First-principles data

Q: What does r2SCAN+U give for monoclinic Ca2MnIrO6 (P21/m, monoclinic)?
A: The mean electron mass is 2.20 m_e.

Task: estimate the r2SCAN+rVV10 with HSE06 band edges result for t-HfO2 (100) grown on Dy2O3 (110) (remark: 4f levels left out).
Answer: valence offset (film less substrate) 0.29 eV and conduction offset (film less substrate) 1.10 eV

Q: What does r²SCAN give for rhombohedral Fe6Pd12N (R-3m, rhombohedral)?
A: The energy of formation is -0.11 eV/atom.

Task: estimate the r2SCAN+U shifted to the HSE06 gap result for rhombohedral Mn3Sn2V(PO4)6 (R3, rhombohedral).
Answer: refractive index at long wavelengths 1.90, electronic permittivity 3.63, refractive index at 589 nm 2.08, birefringence at long wavelengths 0.034, birefringence at 589 nm 0.021 and onset of direct absorption at 1 per μm 2.29 eV

Task: estimate the HSE result for the Cu_{i}–Sn_{Hf} pair in monoclinic HfO2 (P21/c, monoclinic) (remark: some electrons of Sn_Hf–Cu_i(-3) may be the host's own; the host may rearrange around Sn_Hf–Cu_i(-3)).
Answer: transition level above valence band (-1/-3) 5.21 eV and transition level below conduction band (-1/-3) 0.47 eV

Q: What does r²SCAN give for AgGaAl2 (P4/mmm)?
A: The reflectance (450 nm) is 86 %, the reflectance (550 nm) is 83 %, the reflectance (633 nm) is 84 % and the reflectance (650 nm) is 84 %.

In experiments on CaCd2Sb2 (P-3m1), a = 4.649, c = 7.597 Å (diffraction).
Q: What does GGA-PBEsol give for trigonal CaCd2Sb2 (P-3m1, trigonal)?
A: The density is 6.047 g/cm³, the mean distance to the nearest neighbour is 2.931 Å, the lattice constant a is 4.638 Å, the lattice constant c is 7.495 Å and the mean distance from the Cd site to its 4 nearest neighbours is 2.887 Å.

Q: What does r²SCAN give for monoclinic SrZrGe2O7(100) (C2, monoclinic) (top layer GeO, then O)?
A: The surface energy is 1.35 J/m2.

Task: estimate the r²SCAN result for rhombohedral Ni3AuSb8 (R-3, rhombohedral).
Answer: elastic constant (C15) 2.4 GPa

Q: What does HSE give for monoclinic AuSb (P21/m, monoclinic)?
A: The energy of formation is 0.02 eV/atom.

Task: estimate the r²SCAN result for orthorhombic La2RhCu (Amm2, orthorhombic).
Answer: elastic constant (C11) 85.6 GPa, elastic constant (C12) 54.9 GPa, elastic constant (C13) 66.0 GPa, elastic constant (C22) 89.2 GPa, elastic constant (C23) 54.9 GPa and elastic constant (C33) 80.0 GPa

Q: What does LDA give for Be3CdZn2Se6 (P3m1)?
A: The hole mass (harmonic mean over directions) is 0.416 m_e.

Q: What does HSE give for rhombohedral MnFe2Sb2(PO4)6 (R-3, rhombohedral)?
A: The calculated band gap is 3.98 eV.

Task: estimate the GGA-PBEsol result for tetragonal KAgIn2S4 (I-42m, tetragonal).
Answer: density 3.92 g/cm³ and energy above competing phases 99 meV/atom

Q: What does r²SCAN give for ScMg2Sn2 (Cmcm)?
A: The permittivity at 633 nm (ε1) is -8.4 and the permittivity at 633 nm (ε2) is 32.

Q: What does vdW-DF2 give for tetragonal TiWSi (I4mm, tetragonal)?
A: The calculated band gap is 0.00 eV.